Simulation summary

Formula  Symmetry  System  expt.  Theory  Remark  Result
NaFr2AsO4  P2_1/m, #11  -  -  r2SCAN  -  electron density-of-states effective mass 0.34 m_e; conduction band effective density of states Nc at 300 K 4.9e+18 cm^-3; ΔE to next CB 1.73 eV; hole effective mass 8.0 m_e; density of states effective mass of holes 16 m_e; effective density of states in the valence band at 300 K 1.6e+21 cm^-3
ekanite (ThCa2Si8O20)  -  Nb_Th  -  HSE06  -  E(+/0) - E_VBM 2.76 eV; donor ionization energy (+/0) 4.04 eV
YN  P63/mmc  -  YN (Fm-3m): volume 14.50 Å³/atom (diffraction)  r2SCAN  -  volume per atom 15.0 Å3/atom
wurtzite aluminum nitride  -  -  band gap 6.2 eV (wurtzite, 300 K, direct)  DD-RSH-CAM  -  calculated band gap 6.48 eV
a-Ta0.52Y0.37Si0.11O2.08  -  -  -  r2SCAN+rVV10  a learned potential made the glass  dens. 6.57 g/cm^3
Pd3MgO6  Cmmm, #65  -  -  r2SCAN  -  C11 333 GPa; C12 137 GPa; C13 115 GPa; C22 347 GPa; C23 131 GPa; C33 310 GPa
Fm-3m Co2FeGa(100) on P-3m1 Ba3MgNb2O9(01-11)  -  -  -  r2SCAN+rVV10  -  shortest interatomic distance across the interface 1.88 Å; potential step due to the interface dipole 0.123 eV
GaIn2Pd5  Pbam, #55  -  -  r2SCAN  -  unscreened plasma energy of the conduction electrons 3.98 eV; lowest bare plasma energy over all polarisations 3.76 eV; Q_LSP (−ε′/ε″) at 633 nm 0.59; solar-weighted absorptance of an optically thick sample 35 %; luminous transmittance T_lum for a 10 nm thin film 32 %; hyperbolic bandwidth 0.00 eV
a-Ge0.5Se0.39Si0.11  -  -  -  r2SCAN+rVV10  a learned potential made the glass; its conductivities tend to be high  300 K min. thermal conductivity (Cahill-Pohl) 0.44 W/m-K; glass-limit thermal conductivity from Cahill's formula for T ≫ ΘD 0.45 W/m-K; longitudinal speed of sound 3.34 km/s; transverse sound velocity 1.88 km/s
CuCrF5  C2/m  -  -  HSE06  -  calculated band gap 4.26 eV
W6NbTa5  Immm, #71  -  -  r2SCAN  -  ε2 at 0.5 eV excluding the intraband (Drude) term 21; ε2 at 0.75 eV excluding the intraband (Drude) term 19; ε2 at 1 eV excluding the intraband (Drude) term 21; ε2 at 1.25 eV excluding the intraband (Drude) term 21; ε2 at 1.5 eV excluding the intraband (Drude) term 22; ε2 at 2 eV excluding the intraband (Drude) term 15
ZnSCl2  C2, #5  ion: Mn2+  -  a hybrid's calculation of manganese's light (HSE06 ΔSCF on r2SCAN+U's structure, scaled to measurement)  -  Mn²⁺ emission energy 2.35 eV
CoNi2Si  F-43m, #216  -  -  HSEsol  -  K0 266 GPa
NbCaO3  Pnma, #62  -  -  r2SCAN  -  root-mean-square displacement of oxygen atoms along a at 298 K 0.081 Å; RMS atomic displacement (O, b axis, 298 K) 0.081 Å; rms vibrational amplitude of oxygen in the c direction at 298 K 0.081 Å
MnMgPbBr6  P-31c, #163  -  -  r2SCAN+U+rVV10  -  net magnetic moment μ 0.00 μ_B/atom
Co4Ir2MoTa  Cmmm, #65  [001] axis strained uniaxially by -0.75%  -  r2SCAN  -  net magnetic moment μ 0.29 μ_B/atom
CuTiMg2  I4/mmm, #139  -  -  HSE06  -  frequency of the lowest Γ-point optical mode (negative values denote imaginary frequencies) 85.58 1/cm
HgCd2MgTe4  R3m, #160  -  -  PBEsol  -  K0 40 GPa
BiNb18Sb10HTe31  Cm  no spin  -  r2SCAN+rVV10  -  formation enthalpy -0.46 eV atom⁻¹
carbon ditelluride  Pbcn, #60  +2.4% equibiaxial strain in (001), other strain components zero  -  PET-OMAD-S+D3(BJ) (machine-learned potential)  -  half-trace of the in-plane stress tensor (compression negative) 0.637 GPa
SnCdTl2Cl6  R-3, #148  -  -  r2SCAN+rVV10  -  mh (∥ ab) 0.90 m_e; effective mass of holes in the c direction 1.1 m_e
Bi2CoZr6  P-62m, #189  -  -  r2SCAN  -  shear modulus 63 GPa; Young's modulus 160 GPa
InYBa2Se5  Cmc2_1, #36  -  a = 4.252, b = 18.74, c = 13.271 Å (153 K, diffraction, on the paper's own axes)  HSE06  -  unit cell dimension a 4.272 Å; b 18.994 Å; unit-cell edge length c 13.422 Å
Ti10O19  C2/m, #12  (10-1) surface  -  r2SCAN  -  surface energy per unit area 0.70 J/m2